## delafossite-type NdCuO2
HSE06 hybrid DFT results
remark: 4f levels left out
calculated energy gap: 3.8 eV
measured: optical gap = 3.14 eV (powder)

## AlBAs2 (space group R3m)
GW (G0W0@PBE) results
calculated energy gap: 1.0 eV

## wurtzite GeC (space group P63mc), +2% biaxial strain in the (0001) plane
B3LYP results
calculated energy gap: 3.8 eV

## BN (space group Fmm2)
GW (G0W0@PBE) results
calculated energy gap: 5.0 eV
measured: BN (h-BN, P63/mmc): band gap = 5.97 eV (approximate)

## HgS (space group Pnma)
DD-RSH-CAM with spin-orbit coupling results
calculated energy gap: 2.7 eV
measured: HgS (α (cinnabar), P3121): band gap = 2.03 eV (298 K, direct)

## ZrVB2 (space group P4/mmm)
DFT-LDA results
calculated energy gap: 0.0 eV

## zincblende InP (space group F-43m)
rSCAN results
calculated energy gap: 1.0 eV
measured: band gap = 1.34 eV (zincblende, 300 K, direct)

## NaNCO (space group R3m), (0001) biaxial strain, ε = -1.2%
HSEsol results
calculated energy gap: 5.9 eV